First-principles data

r2SCAN+rVV10 predicts that Sr2Rh2Br (P63/mmc) has a principal component of the electric field gradient at the bromine site of -0.12 ×10²¹ V/m², an EFG asymmetry (Br) of 0.00, an abs(C_Q) for Br of 0.861 MHz and a frequency of the uppermost Br NQR line of 0.430 MHz.

DFT-r2SCAN predicts that CaPdZnAl (R3m) has an ω_p of 5.92 eV, an rms band velocity at the Fermi level of 7.83 ×10⁵ m/s, a resistivity–mean free path product (ρλ) of 11.9 ×10⁻¹⁶ Ω m², a lowest plasma frequency ω_p of 3.36 eV, a largest intraband plasma frequency of 6.85 eV and a ρλ product along the best axis of 9.27 ×10⁻¹⁶ Ω m².

optB86b-vdW predicts that Fe2Zn2OSe3 (C222) has a net spin moment of 0.00 μB per atom.

r2SCAN+rVV10 gives cubic barium dichloride (Fm-3m) (at a temperature of 300 K) a median mean free path of heat carriers of 28 nm, a median group velocity v_g of the heat carriers of 2.0 km/s and a median relaxation time τ of the heat carriers of 13 ps.

DFT-PBEsol predicts that Sn3Be2Se4Te (R3m) has an average volume per atom of 27.1 Å^3/atom.

r2SCAN+rVV10 with HSE06 band edges gives F substituting for S (F_{S}) in orthorhombic perovskite barium zirconium trisulfide (Wyckoff 4c, x = 0.5, y = 0.25, z = 0.56, in the chemical potential limit that most favors the defect) a formation energy with the Fermi level at midgap of -0.47 eV.

HSE06 + SOC gives electrons as charge carriers in ZnBe2Te3 (Cc) a Seebeck coefficient at 600 K and a carrier concentration of 1e+18 cm⁻³ of -602 uV/K, a Seebeck coefficient at 600 K and a carrier concentration of 1e+19 cm⁻³ of -405 uV/K, a Seebeck coefficient at 600 K and a carrier concentration of 1e+20 cm⁻³ of -218 uV/K and a Seebeck coefficient at 600 K and a carrier concentration of 1e+21 cm⁻³ of -80 uV/K.

DFT-HSE06 gives NaCm(SO4)2 (P-1) a theoretical band gap E_g of 6.97 eV.

DFT-r2SCAN predicts that Li2PtP2 (P4/mbm) has a principal component of the electric field gradient at the lithium site of -0.01 ×10²¹ V/m², a principal component of the electric field gradient at the phosphorus site of -7.73 ×10²¹ V/m² and an EFG asymmetry (P) of 0.96.

DFT-r2SCAN predicts that BaYAgO3 (P2_1/m) (at a temperature of 600 K) has a phonon frequency at 50% of cumulative κ_lat (grain size 100 nm) of 53 cm^-1 and a phonon frequency at 90% of cumulative κ_lat (grain size 100 nm) of 260 cm^-1.

DFT-PBEsol predicts that iron monoboride (FeB) (Pnma) has an average volume per atom of 7.7 Å^3/atom. As measured, FeB (Pnma) has a volume of 8.23 Å³/atom (300 K, diffraction).

r2SCAN+rVV10 gives B2 TmTl(111) on top of trigonal SrMg2Sb2(0001) a minimum interfacial distance of 2.94 Å and a potential step due to the interface dipole of -0.25 eV.